Computed values

r²SCAN gives TlBiCd$_2$O$_6$ [R3] a theoretical density of 8.74 g/cc, a ΔE vs. competing phases of -27 meV atom⁻¹ and an atomization energy per atom of 3.41 eV per atom. TASK predicts that fluorite-type SrBr$_2$ has a calculated difference between the minimum direct gap and the fundamental gap with the TASK functional of 0.00 eV. r²SCAN predicts that LaP5 [P21/m] has a heat of formation of -0.7 eV per atom. r²SCAN gives Ca2Co3Fe2O10 [P1] a theoretical density of 4.60 g/cc, a ΔE vs. competing phases of 39 meV atom⁻¹ and an atomization energy per atom of 5.18 eV per atom. In the lab, unstrained YNiSb (F-43m) shows a thermal conductivity of 2.3 W/(m K) (300 K, lattice part). PBEsol predicts that YNiSb [F$\bar{4}$3m] (ε$_{biax}$ = +1.2% in the (001) plane) has a wavenumber of the lowest-lying optical phonon at the Brillouin zone centre (negative if imaginary) of 163.9 cm⁻¹, a lattice thermal conductivity at 300 K, averaged over x, y and z of 8.419 W/(m K), a lattice thermal conductivity perpendicular to the c axis at 300 K of 8.130 W/(m K), a c-axis lattice thermal conductivity at 300 K of 8.999 W/(m K) and an average lattice thermal conductivity of the isotopically pure crystal at 300 K of 8.623 W/(m K). PBEsol gives RuFe$_2$Ni [P4/mmm] (+1% [001] uniaxial strain) a cell parameter a of 2.970 angstrom, a cell parameter along the c axis of 5.249 angstrom, a theoretical density of 9.737 g/cc, an average nearest-neighbor distance ⟨d$_{NN}$⟩ of 2.453 angstrom, a d$_{min}$(Ru–first shell) of 2.527 angstrom and a longest Ru–neighbour distance in the first coordination sphere of 2.624 angstrom. r2SCAN+rVV10 gives In$_3$N$_2$As [P3m1] an average DOS within approximately ±0.2 eV of the Fermi level of 0.145 states/eV per atom, a Drude plasma energy ħω_p averaged over directions of 2.308 eV, a bare in-plane plasma frequency ω$_p$,ab of 2.650 eV, a ħω_p,c of 1.389 eV, a ρ$_{0λ}$ averaged over transport directions of 53.44 10⁻¹⁶ Ω m² and a product of resistivity and electron mean free path in the ab plane of 40.95 10⁻¹⁶ Ω m². HSE06 predicts that LiCuTe [F-43m] has a calculated direct band gap of 2.09 eV. PET-OMAD-S (machine-learned potential) predicts that C15 Laves phase TaV$_2$ (+3% (001) biaxial strain, out-of-plane dimension fixed) has an energy difference ΔE with respect to the unstrained lattice of 29.73 meV atom⁻¹ and a mean biaxial stress (tension positive) of 10.48 GPa. r2SCAN+D4 predicts that Bi$_2$HgO$_4$ [C2/m] has a static relative permittivity of 31. HSE06 predicts that NaAlMoO4F2 [P21/c] has a calculated band-gap energy of 5.6 eV. PBEsol predicts that the Hf$_5$C$_2$N$_3$(110) surface [I4/mmm] (6.8 Å slab) has an average nearest-neighbor distance ⟨d$_{NN}$⟩ of 2.212 angstrom, a slab thickness d between the centres of the outermost atoms of 4.697 angstrom and a smallest interatomic separation of 2.137 angstrom. WC predicts that fluorite-type PtAl2 [Fm-3m] (+2.4% biaxial strain in the (110) plane, other dimensions held) has an average DOS within approximately ±0.2 eV of the Fermi level of 0.404 states/eV per atom and a mean Fermi velocity ⟨v$_F$⟩ of 9.727 10⁵ m/s. PBEsol predicts that WNb$_2$ [P$\bar{3}$m1] has a phonon-limited in-plane resistivity ρ$_{ab}$ at 300 K of 9.222 μΩ-cm, a c-axis ρ$_e$-ph at 300 K of 9.279 μΩ-cm, an electron-phonon coupling parameter of 0.582 and an electronic mean free path at T = 300 K of 7.168 nm. r2SCAN+rVV10 predicts that CaNBr [C2/m] has a maximum local moment m$_{max}$ of 0.27 Bohr magnetons, a net magnetization of 0.00 T and an energy of the lowest non-ferromagnetic order relative to the ferromagnetic state of -87 meV per magnetic atom. r²SCAN predicts that GdTcB$_4$ [Cmmm] has a theoretical density of 7.91 g/cc, an atomization energy per atom of 6.49 eV per atom and a D(E$_F$) of 0.21 per eV per atom.